Computed values

r²SCAN+rVV10 run on Na₃PS₄ (space group Pmn2₁) finished: largest coupling of a longitudinal thickness vibration = 9.6 %, largest longitudinal piezoelectric strain coefficient = 44.7 pC/N, largest longitudinal piezoelectric stress coefficient = 0.42 C/m², largest transverse coefficient e31,f of a clamped film = 0.58 C/m², largest longitudinal piezoelectric voltage coefficient = 554.4 mV m/N, largest harvesting figure e31,f²/ε = 6.2 GPa
MACE-MPA-0+D3(BJ) (machine-learned potential) run on rock salt CaSe, +2.25% uniaxial strain along [001] finished: energy relative to the unstrained cell = 4.289 meV/atom, uniaxial stress, positive in tension = 2.284 GPa
r2SCAN meta-GGA run on HfAg (space group P4/nmm) finished: density = 12.31 g/cm³, energy above competing phases = -31 meV/atom, cohesive energy = 4.73 eV/atom, states at Fermi level = 0.53 per eV per atom
DFT (PBEsol) run on ScAl7N8 (space group Cm) finished: hole mass (harmonic mean over directions) = 3.972 m_e
r2SCAN meta-GGA run on δ′-NbN (space group P63/mmc), +2% biaxial strain in the (0001) plane finished: lowest optical phonon at the zone centre (negative if imaginary) = 153.1 cm⁻¹, resistivity from phonons at 300 K (in the basal plane) = 20.70 μΩ cm, resistivity from phonons at 300 K (along c) = 16.12 μΩ cm, electron-phonon coupling constant λ = 0.213, electrons' mean free path at 300 K = 13.35 nm; vs measured: unstrained NbN (fcc, Fm-3m): resistivity 78 μΩ cm; unstrained NbN (phase not stated): electron–phonon coupling constant 0.95 (femtosecond pump-probe reflectivity)
r2SCAN meta-GGA run on Fe₂AlB₂ (space group Cmmm) finished: largest atomic moment = 1.56 μB, magnetisation = 0.77 T, size of the spin polarisation at Fermi level = 77 %; vs measured: ordered moment 1 μB (orthorhombic AlFe2B2 type, powder, for Fe, magnetometry), saturation moment per atom 0.5 μB (orthorhombic AlFe2B2 type, powder, SQUID magnetometry)
r2SCAN meta-GGA run on WO(PO₄) (space group Pnma) finished: density = 4.96 g/cm³, energy above competing phases = 13 meV/atom, cohesive energy = 5.95 eV/atom, states at Fermi level = 0.27 per eV per atom
DFT (PBEsol) run on Ru₃Ir (space group Pm-3m) finished: longitudinal speed of sound in a polycrystal = 6.675 km/s, transverse speed of sound in a polycrystal = 3.965 km/s, elastic Debye temperature = 548.6 K
r²SCAN+rVV10 run on La₂HfN₂Te₂ (space group I4/mmm) finished: density = 7.86 g/cm³, cohesive energy = 6.12 eV/atom
r²SCAN+U run on MnF₃ (space group P3₁21) finished: density = 3.63 g/cm³, energy above competing phases = 11 meV/atom; vs measured: MnF3 (triclinic, distorted rhombohedral, P-1): density 3.66 g/cm³ (powder, X-ray diffraction)
DFT (PBE) run on La2Ti2O7 (space group Cmc21), neutral La vacancy (7-fold site), 44-atom cell finished: net spin moment of the cell = 1 μB, largest spin moment on one atom = 0.516 μB
HSE06+D3 run on ScI₃ (space group R-3) finished: volume = 36 Å³/atom
PBEsol+SOC run on antifluorite K2Se (space group Fm-3m) (remark: doubtful) finished: hole mass (harmonic mean over directions) = 2.800 m_e
r2SCAN meta-GGA run on YHfTaO₆ (space group C2/c) finished: mean electron effective mass = 1.75 m_e
GW (G0W0 from PBE) run on zinc-blende GaP (space group F-43m) finished: calculated band gap = 2.2 eV; vs measured: band gap 2.25 eV (zincblende, indirect)
r²SCAN+rVV10 run on InTeF7 (space group P-1) finished: formation energy = -2.4 eV/atom
rev-vdW-DF2 run on CdCl2-type CdBr2 (space group R-3m), -1.2% biaxial strain in the (0001) plane finished: energy relative to the unstrained cell = 1.847 meV/atom, mean in-plane stress, positive in tension = -0.719 GPa
MACE-MPA-0 (machine-learned potential) run on CdSiSb₂ (space group P4/mmm) finished: formation energy = 0.3 eV/atom
r²SCAN+rVV10 run on BaMgGeBi (space group I4/mmm) finished: width of the clear window above the lowest plasmon = 0.00 eV, width of the hyperbolic range of photon energy = 1.10 eV, chroma C* = 28, lightness L* = 64, redness a* = 28, yellowness b* = -5
r²SCAN+D4 run on ScOI (space group R-3m) finished: density = 5.06 g/cm³, energy above competing phases = 99 meV/atom
r²SCAN+rVV10 run on MgZnB₂O₅ (space group P-1) finished: formation energy = -2.5 eV/atom
HSE06 hybrid DFT run on ThCdAsN (space group P4/nmm) finished: volume = 20 Å³/atom
DFT (PBEsol) run on Cs₂NaBiBr₆ (space group Fm-3m) finished: density = 4.42 g/cm³
r2SCAN meta-GGA run on SrCdNbN3 (space group Cc) finished: density = 5.45 g/cm³, energy above competing phases = 43 meV/atom, cohesive energy = 4.79 eV/atom
DFT (PBEsol) run on L12 HfAl₃ (remark: doubtful) finished: density of states within about 0.2 eV of the Fermi level = 0.457 states/eV per atom, mean Fermi velocity = 7.648 10⁵ m/s
r2SCAN meta-GGA run on Cu₃O₄ (space group Fm-3m), no spin finished: density = 4.84 g/cm³, cohesive energy = 3.78 eV/atom, states at Fermi level = 0.56 per eV per atom
anisotropic Eliashberg theory in PBEsol run on Pd2AgHg (space group I4/mmm) finished: superconducting temperature by anisotropic Eliashberg theory = 0.0 K
Stillinger-Weber (force field) run on zinc-blende ZnS (space group F-43m), -1.2% biaxial strain in the (001) plane finished: volume = 20 Å³/atom; vs measured: unstrained ZnS (F-43m): volume 19.84 Å³/atom (diffraction)
r²SCAN+rVV10 run on YB₂C (space group Pbam) finished: density = 4.75 g/cm³, energy above competing phases = -13 meV/atom, cohesive energy = 6.80 eV/atom, states at Fermi level = 0.20 per eV per atom
r²SCAN+rVV10 run on RbAgS (space group Cmcm) finished: change of the mean refractive index with pressure = 36.16 10⁻³ per GPa, largest stress-optic coefficient = 35.6 per TPa, largest acousto-optic figure of merit for longitudinal sound = 42.87 10⁻¹⁵ s³/kg, largest Brillouin figure n⁷p²/ρv = 632.5 10⁻⁹ m² s/kg
a learned potential run on Ag₃Au₅S₄ (space group R-3m) finished: height above the crystal of the lowest other structure that a search finds, as a learned potential alone relaxes both = -61 meV per atom
r2SCAN meta-GGA run on Cd (space group P-3m1) finished: density = 8.42 g/cm³, cohesive energy = 1.06 eV/atom, states at Fermi level = 0.314 per eV per atom; vs measured: Cd (distorted hexagonal, P63/mmc): density 8.65 g/cm³; Cd (hcp, P63/mmc): cohesive energy 112 kJ/mol (atomisation energy)